Calculated properties

tetragonal BiCuMo2O8 [No. 82]; r²SCAN; net moment 0.00 μB per atom
rhombohedral ordered UAs0.5P0.5 [No. 166]; PBEsol; energy to lift an f electron into the empty bands, in the Hubbard-I limit 3.8 eV
cubic perovskite KMgF3, +3% biaxial strain in the (001) plane; HSE06@PBE; calculated band gap 9.18 eV
tetragonal WCo2Ag [No. 123], on the lattice of TaCo2Ag; LDA; net moment 0.00 μB per atom
orthorhombic LiAg2VO4 [No. 31]; r2SCAN+rVV10; energy of formation -1.68 eV per atom
rhombohedral In2ONCl [No. 166]; r2SCAN+rVV10; net moment 0.00 μB per atom
monoclinic Ba3(BO3)2 [No. 15]; PBEsol; calculated band gap 4.06 eV
zinc-blende AlP, at 3 GPa; PBEsol on HSE06 bands with spin–orbit coupling; electron mobility at 300 K (mean over directions) 568.0 cm²/(V s); hole mobility at 300 K (mean over directions) 100.4 cm²/(V s) [experiment: AlP (zincblende, F-43m) at ambient pressure: electron mobility 80 cm²/(V s) (300 K, high purity)]
YLiGe [P63mc]; PET-OMat-S (machine-learned potential); lowest optical phonon at the zone centre (negative if imaginary) 60.00 cm⁻¹
CuAu-I ordered In0.5Ga0.5As; PBEsol; volume 25.4 Å³ per atom
cubic Cs2AuScI6 [No. 225]; r2SCAN+rVV10; density-of-states mass of the electrons 0.75 mₑ; electron mass in the lightest direction 0.40 mₑ; electron mass in the heaviest direction 0.40 mₑ; electrons' distance to the next band at their edge 0.77 eV; density-of-states mass of the holes 4.86 mₑ; hole mass in the lightest direction 0.60 mₑ
trigonal Na2SrO2 [No. 164]; HSE06; calculated least direct gap 4.34 eV
tetragonal MgZn2Te3 [No. 119]; PBEsol (remark: without LO-TO splitting); top optical phonon 286 cm⁻¹
cubic Sn3PbSe4 [No. 221]; PET-OMAD-S (machine-learned potential); volume 26.9 Å³ per atom
GeSi3 [P2/m], +2.4% biaxial strain in the (001) plane; GFN1-xTB (tight binding); lowest optical phonon at the zone centre (negative if imaginary) 71.50 cm⁻¹
cubic CaCu4In [No. 216]; phonons alone in r2SCAN, at 300 K; mean free path of electrons at 300 K in r2SCAN 9.1 nm
hexagonal Cs3Sn3Bi [No. 173]; r2SCAN+rVV10; net moment 0.00 μB per atom
half-Heusler HfIrAs [F-43m]; r2SCAN+rVV10; energy of formation -0.98 eV per atom
tetragonal ordered Mg0.5Zn0.5O [No. 123], +2.4% biaxial strain in the (001) plane, other dimensions held; HSE06@PBE; calculated smallest direct gap 4.119 eV [experiment: Mg0.5Zn0.5O (alloy, P63mc): band gap 4.5 eV (film)]
Mg3Hg2Cd [Pmma]; r²SCAN; volume 20.7 Å³ per atom
rhombohedral ordered InTe0.5Se0.5 [No. 160], freestanding sheet, 1 layer; PBE+D4; cleavage energy 0.32 J/m²
monoclinic Sb2S3 [No. 12], freestanding sheet, 2 layers; PBE+D3(BJ); cleavage energy 0.31 J/m²
hexagonal BN [No. 187], freestanding sheet, 1 layer; rev-vdW-DF2; cleavage energy 0.36 J/m²
trigonal Mg2TaN3 [No. 144]; r²SCAN; calculated band gap 1.86 eV